B2 ZrRu in Pm-3m by RPBE -> a-axis lattice constant 3.289 Å [experiment: a = 3.253 Å (diffraction)]
monoclinic Ba2Cu2Cd2S5 in C2/m by GGA-PBEsol -> minimum optical phonon frequency ω_min at the Γ point (imaginary modes negative) 35.50 cm^-1
tetragonal CuAlSe2 (110)/tetragonal Si3Ge (112) [diamond structure (110)] by r2SCAN+rVV10 -> separation work 1.83 J/m², shortest interatomic distance across the interface 2.24 Å, interfacial dipole -0.287 eV
tetragonal Bi2O2Se (bismuth oxyselenide) in I4/mmm, point defect Ru_Bi, sublattice concentration 1/18 by r²SCAN (remark: doubtful: the run may have ended in a false, metastable or unconverged electronic or spin state) -> mean dopant–neighbour distance over the 4 closest atoms 2.612 Å
orthorhombic BiScO4 in Cmmm by r2SCAN with spin–orbit coupling (remark: The undoped crystal's own electrons and holes change the coefficient by 10 μV/K or more up to 10¹⁹ per cm³ at 900 K, and the second set's often at heavier doping and lower temperature too. Those values, of which some even have their sign reversed, hang on the gap, and on giving electrons and holes the same relaxation time. r2SCAN usually makes a gap too narrow. HSE06 gives these bands a gap of 1.80 eV) -> S_a (undoped, 600 K) -530 μV/K, S_a (undoped, 900 K) -386 μV/K, Seebeck coefficient along b at zero doping and T = 600 K -473 μV/K, Seebeck coefficient along b at zero doping and T = 900 K -317 μV/K, Seebeck coefficient S_c of the undoped material at 600 K -532 μV/K, Seebeck coefficient S_c of the undoped material at 900 K -373 μV/K
monoclinic HfO2 in P21/c, N on O's site next to Sc on Hf's site by HSE -> pair binding energy (> 0 is attractive) for N_O^{••} + Sc_Hf′ → (N_O-Sc_Hf)^{•} 0.85 eV, pair binding energy (> 0 is attractive) for N_O′ + Sc_Hf′ → (N_O-Sc_Hf)′′ -0.39 eV
rhombohedral RbLi2YBr6 in R3 by r2SCAN with spin–orbit coupling -> spin-splitting energy ΔE (VB) 9 meV, coefficient α of the SOC-induced valence-band spin splitting 0.06 eV Å, spin-splitting energy ΔE (CB) 10 meV, spin-splitting strength α in the conduction band 0.09 eV Å
cubic NiZnSb (100) in F-43m, spin polarization neglected by GGA-PBEsol -> surface energy γ 1.32 J/m²
orthorhombic Er2CrS4 in Pca2_1 by r²SCAN -> heat of formation -1.95 eV/atom
orthorhombic scandium molybdate, point defect C_O, Wyckoff position 8d at (0.17, 0.36, 0.2) by r2SCAN with HSE06 band edges (remark: further charges may be stable) -> FWHM at 300 K of the luminescence from electron capture by a centre of charge +3 0.75 eV
rhombohedral CaAl2O(BO3)2 in R-3c, temperature: 300 K by r²SCAN -> lattice thermal conductivity along the a axis within a single 100 nm grain 3.9 W/m·K, lattice contribution to the thermal conductivity along b within one grain of size 100 nm 3.9 W/m·K, phonon thermal conductivity in the c direction inside one 100 nm grain 3.1 W/m·K
monoclinic InAsO4 (indium arsenate) in P2_1/c by Boltzmann equation in r2SCAN -> r2SCAN BTE coherent share of κ_lat at 300 K 4.08 %, anisotropy factor κ_lat(max)/κ_lat(min) at T = 300 K from the BTE with the r2SCAN meta-GGA 1.44, lowest directional κ_L at 300 K (r2SCAN) 8.10 W/m·K, average phonon broadening relative to mode frequency at 300 K from the BTE with the r2SCAN functional 1.83 %, average κ_L at 300 K (BTE, r2SCAN) 9.51 W/m·K
monoclinic La2ZnPdO6 in P2_1/c, temperature: 600 K by r²SCAN -> upper cut-off frequency enclosing 50% of the integrated spectral thermal conductivity κ(ω) 51 cm^-1, upper cut-off frequency enclosing 90% of the integrated spectral thermal conductivity κ(ω) 189 cm^-1
P63/mmc Zr2N2S(10-10) on F-43m BN(110) by r2SCAN+rVV10 -> separation work 0.64 J/m², shortest interatomic distance across the interface 1.94 Å, interfacial dipole -0.14 eV
Ga4TeSeS2 in P3m1, 1 + 1 superlattice by HSE06+D3 (remark: doubtful: the cell isn't fully relaxed) -> computed energy gap 1.21 eV
La2PtP in R-3m by r2SCAN+rVV10 -> hyperbolic window width 0.00 eV, average interband ε₂ between 800 and 2500 nm 8.3
monoclinic BiV5O10 in C2/m by r2SCAN+U shifted to the HSE06 gap -> computed optical absorption onset relative to E_g 0.02 eV, energy at which direct absorption first reaches 10 per micrometre 1.25 eV, direct contribution to the absorption coefficient at 589 nm 26 per μm, ideal solar cell efficiency for a 0.5 μm thick absorber with direct absorption only 30.0 %
ZrPdSi in P63mc by HSE -> computed energy gap 0.00 eV
tetragonal Fr2AsOF5 in I4mm, under uniaxial strain of -2.4% in the [110] direction, other dimensions fixed by HSE -> average electron effective mass 0.56 m₀
monoclinic V5O12 in C2, temperature: 300 K by r2SCAN+U -> upper cut-off frequency enclosing 50% of the integrated spectral thermal conductivity κ(ω) 63 cm^-1, upper cut-off frequency enclosing 90% of the integrated spectral thermal conductivity κ(ω) 667 cm^-1
triclinic KHg in P-1 by r²SCAN -> minimum Hg–Hg interatomic distance 2.99 Å, closest K–Hg contact distance 3.56 Å
orthorhombic YSc4Mg2 in Cmmm by r²SCAN -> lightness (L*) 77, colour parameter a* 3, b* (CIELAB color) 6, CIELAB chroma 6
FeNi3Al4 in P4/mmm, -1.2% biaxial strain in the (100) plane by rev-vdW-DF2 -> average volume per atom 11.7 Å³ per atom
KHg2PdF8 in P-1 by HSE -> max. abs. magnetic moment per Pd atom (within atomic spheres) 0.64 μ_B